DFT results

## Li3Sb (lithium antimonide) (Fm-3m), (001) biaxial strain, ε = +0.8%
MS2 results
hole effective mass (harmonic mean over directions): 0.298 m_e
elastic strain energy: 0.297 meV/atom
half-trace of the in-plane stress tensor (compression negative): 0.346 GPa

## W2Te3O15 (C2/c)
r²SCAN results
calculated band gap: 1.95 eV

## TlFeS2 (C2/m)
HSE results
calculated band gap: 2.18 eV

## Lu2CuS4 (Fd-3m)
r²SCAN results
ρ: 5.91 g/cm3
energy relative to competing phases: 101 meV/atom
atomisation energy per atom: 5.13 eV atom⁻¹
total DOS at the Fermi energy: 0.49 per eV per atom

## LiSc2Pd (Fm-3m)
GGA-PBE results
net magnetic moment μ: 0.00 μB per atom

## 2H-silicon carbide (P6_3mc), (10-10) biaxial strain, ε = +1.5%
GGA-PBEsol results
mean atomic volume: 10.6 Å3/atom
expt.: unstrained SiC (P63mc): volume = 10.34 Å³/atom (diffraction)

## TiReO4 (Cmmm)
r²SCAN results
ρ: 7.63 g/cm3
energy relative to competing phases: 84 meV/atom
atomisation energy per atom: 6.33 eV atom⁻¹
total DOS at the Fermi energy: 0.02 per eV per atom

## alpha-alane (aluminum hydride)
PET-OMAD-S (machine-learned potential) results
remark: without LO-TO splitting
highest optical phonon frequency at Γ: 1933 cm-1